Task: estimate the PBEsol result for Ge3O8Sn (Immm).
Answer: average bond length from Ge to its 6 closest atoms 1.915 Å

Q: What does r2SCAN+U give for FeMnO2 (P4/mmm)?
A: The site magnetic moment (max.) is 4.21 μB, the magnetization is 0.00 T and the energy of the lowest non-ferromagnetic order relative to the ferromagnetic state is -59 meV per magnetic atom.

Q: What does PBEsol give for Mg2STe (P4/mmm)?
A: The electron effective mass m* is 0.26 m0.

Task: estimate the HSE06+D3 result for HHgO4S (P-1).
Answer: mean atomic volume 14.2 Å³ per atom

Task: estimate the r2SCAN result for AlGeK4 (P4/nmm).
Answer: net magnetization 0.00 μB/atom

Q: What does PBE-D3 give for HF/TFA (120 °C, 3000 Pa) (remark: the pressure is the additive's, beside 1,000 Pa of HF)?
A: The energy of the helper-mediated transition state (TS) on nitride is -0.64 eV, the proportion of the nitride etch rate attributable to the co-reactant is 0.99, the TS energy of the additive-assisted pathway on oxide is 0.03 eV, the log10 of the nitride etching rate in nm min⁻¹ is 2.13 and the log (base 10) of the selectivity factor for nitride is 8.08.

Task: estimate the HSE06 result for Lu2Te3 (R-3m).
Answer: calculated E_g (direct) 2.38 eV

Q: What does PBEsol give for AsBeLi (P4/nmm)?
A: The heat of formation is -0.49 eV atom⁻¹.

Task: estimate the PBEsol result for SiSn (P-6m2) (+1.5% (0001) biaxial strain).
Answer: Debye temperature Θ_D from the average sound velocity 307.2 K

Task: estimate the r2SCAN+rVV10 result for InS (C2/m) (+0.5% (001) biaxial strain).
Answer: lowest zone-center optical phonon frequency (negative if imaginary) 61.72 cm^-1

Task: estimate the PBEsol result for AsCaFe2N (Cmcm).
Answer: D_calc 6.18 g/cm³ and electronic DOS g(E_F) 0.60 per eV per atom

Task: estimate the HSE06 result for CaAl2Si2-type As2BaCd2.
Answer: calculated E_g (direct) 0.92 eV
Measurements on As2BaCd2 (P-3m1) find a band gap of 0.73 eV (powder, photoluminescence).

Q: What does r2SCAN+rVV10 give for NbO5P (P4/n)?
A: The D_calc is 4.10 g/cm³, the ΔE vs. competing phases is -51 meV/atom and the crystal binding energy relative to isolated atoms is 6.24 eV atom⁻¹.

Task: estimate the PBEsol result for L12 LaPd3 (Pm-3m).
Answer: mean atomic volume 17.9 Å³ per atom
Measurements on it find a volume of 18.89 Å³/atom (diffraction).

Task: estimate the r2SCAN result for Ga3GeY2 (Pmm2).
Answer: net magnetization 0.00 μB/atom

Q: What does PBE give for Sb2SrZn2 (P-3m1) (+3% (0001) biaxial strain) (remark: doubtful)?
A: The density of states within about 0.2 eV of the Fermi energy is 0.073 states/eV per atom.

Task: estimate the r2SCAN result for MnMoP (P21/m).
Answer: heat of formation -0.46 eV atom⁻¹

Task: estimate the r2SCAN result for PdRhZn2 (Fm-3m).
Answer: shear modulus μ 77 GPa and tensile modulus 203 GPa

Q: What does r2SCAN+D3(BJ) give for a two-dimensional structure of SSe2TeW2 (Cm) (2-layer slab)?
A: The cleavage energy is 0.49 J/m².

Q: What does r2SCAN give for AuAg2In (P-3m1)?
A: The bulk modulus B is 90 GPa.

Q: What does PBEsol0 give for Cd4SeTe3 (P-4m2)?
A: The calculated E_g (direct) is 1.889 eV.

Task: estimate the PBE+U result for Cl4CrCs2 (Cmce) (remark: the magnetic order is undecided).
Answer: site magnetic moment (max.) 3.47 μB, magnetization 0.19 T and energy of the lowest non-ferromagnetic order relative to the ferromagnetic state 0.0 meV per magnetic atom

Task: estimate the a Pourbaix diagram (r2SCAN, with tabulated energies of ions and oxides) result for ThSi2-type BaGe2 (I41/amd) (pH: 7).
Answer: aqueous decomposition free energy ΔG_pbx at 1.23 V and pH 7 5.66 eV atom⁻¹, fraction of non-O, non-H atoms dissolved or released as gas at pH 7 and 1.23 V 100 % and volume of O-bearing solid corrosion products normalized to the volume of material consumed (pH 7, 1.23 V) 0.0

Task: estimate the LAK result for half-Heusler GePtTi (F-43m).
Answer: calculated E_g (direct) 2.017 eV

Task: estimate the HSE06 result for F8Hg3MoO2Ti (P-1).
Answer: calculated E_g (direct) 3.24 eV

Task: estimate the PBEsol result for TaW3Se8 (Pmm2) (remark: doubtful: it includes the strain energy of another functional's geometry).
Answer: heat of formation -0.64 eV atom⁻¹

Task: estimate the r2SCAN result for K2CoH7 (P-42m).
Answer: D_calc 1.74 g/cm³, ΔE vs. competing phases 48 meV/atom and crystal binding energy relative to isolated atoms 2.45 eV atom⁻¹

Q: What does PET-MAD-S 1.6 (machine-learned potential) give for AlN3ScY (P3m1)?
A: The heat of formation is -1.74 eV atom⁻¹.

Q: What does PBEsol give for C2HfZr (P4/mmm)?
A: The room-temperature resistivity is 15.7 μΩ cm.

Q: What does HSE06 give for Br3CdLi (P3m1)?
A: The calculated E_g (direct) is 3.77 eV.

Task: estimate the r2SCAN+rVV10 result for CrMnSb (F-43m).
Answer: mean atomic volume 19.9 Å³ per atom

Task: estimate the r2SCAN+rVV10 result for antiperovskite InLa3N.
Answer: D_calc 6.76 g/cm³, crystal binding energy relative to isolated atoms 5.09 eV atom⁻¹ and electronic DOS g(E_F) 0.44 per eV per atom
Experimentally, InLa3N (Pm-3m) has a density of 6.821 g/cm³ (cubic, calculated from X-ray lattice parameter).